Pt₅Cu₇ (No. 8) was studied in r2SCAN, where its average volume per atom equals 13 Å3/atom.

Within r2SCAN+rVV10, GST124 (No. 65) (spin polarization neglected) is found to have an average volume per atom of 32 Å3/atom.

Ag₂CdSnTe₃S (No. 8) was studied in r2SCAN+rVV10, where its average volume per atom equals 31 Å3/atom.

zircon-type erbium orthovanadate was studied in optB88-vdW, where its average volume per atom equals 13 Å3/atom. Experimentally, it has a volume of 13.17 Å³/atom (diffraction).

cubic tantalum carbide (uniaxially strained by +3% along [111]) was studied in LDA, where its average volume per atom equals 11 Å3/atom. When unstrained TaC (Fm-3m) is measured, the volume is 11.04 Å³/atom (diffraction).

Within r2SCAN, Hf3Pd4 (R-3) is found to have an average volume per atom of 18 Å3/atom.

Within SevenNet-0 (machine-learned potential), t-lanthanum niobate is found to have an average volume per atom of 15 Å3/atom. Measurements on LaNbO4 (C2/c) find a volume of 13.85 Å³/atom (diffraction).

Within r2SCAN+U+rVV10, Sr4Mn3O8Cl2 (I4/mmm) is found to have an average volume per atom of 14 Å3/atom. Experiment gives it a volume of 14.16 Å³/atom (diffraction).

SrPtSb2O6 (R3) was studied in PET-OMat-S (machine-learned potential) (remark: doubtful: it relaxed to a cell whose proportions differ from the given one's by over 8%), where its average volume per atom equals 18 Å3/atom.

MgCdSn2O6 (R3) was studied in MS1, where its average volume per atom equals 12 Å3/atom.

Within PET-OMAD-S (machine-learned potential), MgPd2Zn3 (P6/mmm) is found to have an average volume per atom of 16 Å3/atom.

Within r2SCAN, SrSc₂In₉ (No. 123) is found to have an average volume per atom of 24 Å3/atom.

Within HSE06, BaSrAsI (R3m) is found to have an average volume per atom of 39 Å3/atom.

TiTaMn₂ (No. 123) was studied in r2SCAN, where its average volume per atom equals 14 Å3/atom.

Ba3ErNp2O9 (Cm) was studied in r2SCAN, where its average volume per atom equals 17 Å3/atom.

B₃N₂P (No. 119) (at 3 GPa) was studied in PBEsol, where its average volume per atom equals 8 Å3/atom.

Within r2SCAN, MgMn2FeC (P4/mmm) is found to have an average volume per atom of 13 Å3/atom.

Ta₂MoZn (No. 123) was studied in r2SCAN, where its average volume per atom equals 16 Å3/atom.

Within r2SCAN+rVV10, ZrC2O5 (P-1) is found to have an average volume per atom of 12 Å3/atom.

TiWCo₅Pt (No. 25) was studied in HSEsol, where its average volume per atom equals 11 Å3/atom.

MgFeGe₂O₆ (No. 15) was studied in r2SCAN+U, where its average volume per atom equals 11 Å3/atom.

TbAgCr₂O₈ (No. 119) was studied in r2SCAN, where its average volume per atom equals 13 Å3/atom.

SrPdZn₂Al (No. 44) was studied in r2SCAN, where its average volume per atom equals 20 Å3/atom.

Sn5SSe3Te (I4mm) (-1% uniaxial strain along [001]) was studied in r2SCAN, where its average volume per atom equals 28 Å3/atom.